Computed values

Within r2SCAN+rVV10, BaAgCuTe2 in Pnma is found to have a cell volume per atom of 27 Å³/atom.
Within DFT (r2SCAN), Ba3Ru2O7 in I4/mmm is found to have a cell volume per atom of 14 Å³/atom.
Within DFT-LDA, trigonal GaAlBAs$_{3}$ in P3m1, No. 156 (ε$_{biax}$ = +1% in the (11$\bar{2}$0) plane) is found to have a cell volume per atom of 20 Å³/atom.
Within rev-vdW-DF2, trigonal Cs$_{4}$PbSbF$_{3}$ in P3m1, No. 156 is found to have a cell volume per atom of 32 Å³/atom.
Within PET-OMat-S (machine-learned potential), zinc-blende ZnO is found to have a cell volume per atom of 12 Å³/atom. As measured, ZnO (P63mc) has a volume of 11.90 Å³/atom (293 K, diffraction).
NiPb2Bi4 in I4/mmm was studied in DFT (r2SCAN), where its cell volume per atom equals 34 Å³/atom.
Within MACE-MPA-0 (machine-learned potential), β-brass (CuZn) (ε$_{biax}$ = +1% in the (111) plane) is found to have a cell volume per atom of 13 Å³/atom. In experiments on unstrained CuZn (Pm-3m), the volume is 12.77 Å³/atom (diffraction).
Within DFT (PBE), wurtzite AlP in P63mc is found to have a cell volume per atom of 21 Å³/atom.